DFT results

| Compound | Symmetry | System | Method | Result | experimental value |
|---|---|---|---|---|---|
| Na2Sb2Sn | I-42d, No. 122 | - | DFT-r2SCAN | magnetic moment 0.00 μB/atom | - |
| Cs2AgInBr6 | P4/mmm | - | HSEsol | ρ 4.85 g/cc; E_compound − E_competing phases 52 meV per atom | - |
| CsCl-type MgPd | Pm-3m, No. 221 | (001) in-plane biaxial strain of +2%, no out-of-plane cell relaxation | RPBE | ρλ figure of merit for c-axis transport 8.782 10⁻¹⁶ Ω m²; ⟨σ∥⟩ (tension positive) 2.917 GPa | - |
| GaMg2 | P-62m, No. 189 | - | r2SCAN, from the optical spectrum | free-carrier plasma energy 5.46 eV | - |
| H3INa4 | Pm-3m, No. 221 | - | DFT (LDA) | harmonic mean of the directional hole effective masses 1.171 mₑ; Voigt–Reuss–Hill shear modulus 13.73 GPa; VRH Young's modulus 33.89 GPa; maximum phonon frequency at Γ (simulation cell) 522.8 cm^-1; VRH Poisson's ratio 0.234; vL (polycrystal) 4.262 km/s | - |
| ordered Sc0.5Ga0.5N | R-3m, No. 166 | (0001) in-plane biaxial strain of +2%, no out-of-plane cell relaxation | PET-OMAD-S (machine-learned potential) | strain energy per atom 13.55 meV per atom; ⟨σ∥⟩ (tension positive) 9.961 GPa | - |
| F3OPa | Cc, No. 9 | - | DFT-HSE06 | calculated VBM–CBM gap 5.04 eV | - |
| trigonal LiNaO4S | - | - | DFT-r2SCAN | atomic volume 11.7 Å³ per atom | volume = 11.83 Å³/atom (296 K, diffraction) |
| Cl3HK4 | Pm-3m, No. 221 | - | DFT-PBEsol | heat of formation -1.54 eV/atom | - |
| NbO6Re | R3, No. 146 | - | DFT-HSE06 | calculated VBM–CBM gap 3.06 eV | - |
| B2Pr | P6/mmm, No. 191 | - | DFT-PBE | ρ 6.61 g/cc; E_compound − E_competing phases 220 meV per atom; N(EF) 0.57 per eV per atom | - |
| RuSe2 | P42/mnm | - | r2SCAN+D3(BJ) | electronic density of states near the Fermi level (within about 0.2 eV) 0.438 states/eV per atom | - |
| SnS:Li ([Li] = 10^18.7 cm⁻³, growth temperature 300 °C, anion share 0.9) | - | - | r2SCAN | log₁₀ of the valence-band hole concentration in cm⁻³ 19.38; acceptor ionization energy EA 0.00141 eV; solid solubility as log10(atoms/cm³) 20.11; supersaturation of the dopant -0.289 eV | - |
| Mn3NZn | Pm-3m, No. 221 | - | DFT-PBE | atomic volume 11.2 Å³ per atom | volume = 11.88 Å³/atom (diffraction) |
| CaHgMg | Pnma, No. 62 | - | DFT-r2SCAN | ρ 5.67 g/cc; E_compound − E_competing phases -27 meV per atom; E_coh 1.87 eV/atom; N(EF) 0.59 per eV per atom | - |
| BrCl4Cs2Mn | P4/mmm, No. 123 | - | r2SCAN+U+rVV10 | highest magnetic moment on any atom 3.75 Bohr magnetons; μ0M 0.00 T; energy by which FM order is favored over the best competing order -60 meV per magnetic atom | - |